Calculated properties

Crystal  Symmetry  Case  experiment  Theory  Remark  Result
MgCa2Sb2  Cmc21  holes  -  r2SCAN + SOC  The undoped crystal's own electrons and holes change the coefficient by 10 μV/K or more up to 10¹⁸ per cm³ at 900 K, and the second set's often at heavier doping and lower temperature too. Those values hang on the gap, and on giving electrons and holes the same relaxation time. r2SCAN usually makes a gap too narrow. HSE06 gives these bands a gap of 0.85 eV  Seebeck coefficient at 300 K (doping 1e+18 per cm³) 368 μV/K; Seebeck coefficient at 300 K (doping 1e+19 per cm³) 182 μV/K; Seebeck coefficient at 300 K (doping 1e+20 per cm³) 63 μV/K; Seebeck coefficient at 300 K (doping 1e+21 per cm³) 24 μV/K
CuSeO4·5H2O  P-1  -  -  HSE06  -  theoretical band gap 4.63 eV
Sr10As4O3  I4/mmm  -  -  r2SCAN+rVV10  -  formation energy -1.78 eV/atom
MnCrVGe  F-43m  -2.4% uniaxial deformation along [110]  -  PBEsol  doubtful  volume 11.8 Å³/atom
La4SnPb3O4  I4mm  -  -  r²SCAN  without LO-TO splitting  highest zone-center phonon frequency 499 cm-1
Nb2PdS6  C2/m  biaxially strained by +1.2% in the (010) plane  -  rVV10  -  volume 20.4 Å³/atom
AuPb2Br6  P21/c  -  -  r2SCAN+rVV10  -  nearest neighbours (Au–Br) 2.56 Å; nearest neighbours (Pb–Br) 2.91 Å
CuSr2Si2O7  P-421m  neutral silicon vacancy (VSi), silicon-rich environment  -  r²SCAN  -  formation energy 11.69 eV
RhNi2CaB  P4/mmm  -  -  r²SCAN  -  resistivity times mean free path along worst axis 66.2 ×10⁻¹⁶ Ω m²
SrBa2S3  Immm  -  -  r2SCAN+rVV10 shifted to the HSE06 gap  -  refractive index at long wavelengths 2.09; electronic permittivity 4.38; refractive index at 589 nm 2.18; birefringence at long wavelengths 0.002; birefringence at 589 nm 0.003; Abbe number 16
Si3Se4  C2/m  -  -  r²SCAN  -  mean distance from the Si site to its 6 nearest neighbours 2.632 Å
Ga4Rh2NiLa  R-3m  -  -  r²SCAN  -  interband ε2 (3 eV) 11; interband ε2 (5 eV) 7.3
Hf2YB6  P6/mmm  -  -  PBEsol  -  elastic constant C33 417.0 GPa; elastic constant C44 238.5 GPa; Poisson's ratio (Hill average) 0.134; longitudinal speed of sound in a polycrystal 7.612 km/s; transverse speed of sound in a polycrystal 4.950 km/s; elastic Debye temperature 741.3 K
Bi2HgSr2  Cmc21  -  -  r2SCAN+rVV10  -  interband ε2 (3 eV) 16; interband ε2 (5 eV) 5.0
InGa4P5  R3m  (11-20) surface, 7.8 Å film  -  LDA  -  theoretical band gap 1.21 eV
Immm RbO(001) on Fd-3m Ge(110)  -  -  -  r2SCAN+rVV10  -  work of separation 0.565 J/m²; shortest distance across 3.72 Å; interface dipole -3.52 eV
Al2Li2Te3Se  C2  -  -  r2SCAN+rVV10  -  electron density of states mass 0.38 m_e; effective density of conduction states at 300 K 5.8e+18 per cm³; distance to the next conduction band 0.56 eV; hole mass 0.83 m_e; hole density of states mass 1.5 m_e; effective density of valence states at 300 K 4.6e+19 per cm³
In2Na2GeS6  Cc  at the r2SCAN+rVV10 geometry  band gap = 3.17 eV (powder, 298 K, UV-vis diffuse reflectance)  G0W0 from r2SCAN, plus r2SCAN's shift by spin-orbit coupling  -  theoretical least direct gap 4.08 eV
NiMgSc  I4mm  -  -  r²SCAN  -  interband ε2 (3 eV) 11; interband ε2 (5 eV) 6.3
PtKF6  R-3m  strontium incorporated on the potassium sublattice (SrK), 12.5% Sr doping  -  PBEsol  -  density of states within about 0.4 eV of the Fermi level 0.901 states/eV per atom
Mn2Te3  P21/m  -  -  r²SCAN  -  states at the Fermi level 0.42 per eV per atom
Rh2Ge(311) slab  Fm-3m  -  -  r²SCAN  -  surface energy 1.81 J/m2
hexagonal La(0001) on Ag2SiS3(10-1)  -  -  -  r2SCAN+rVV10  this method failed a lab check: work of separation  work of separation 2.08 J/m²
Al2Cu4CrTi  P4/mmm  -  -  r²SCAN  -  electrons per atom (filled shells, Ti 3d) 3.0; band centre from the Fermi level (filled shells, Ti 3d) -2.21 eV; electrons per atom (filled shells, Cr 3d) 5.1; band centre from the Fermi level (filled shells, Cr 3d) -1.94 eV; electrons per atom (filled shells, Cu 3d) 9.7; band centre from the Fermi level (filled shells, Cu 3d) -3.74 eV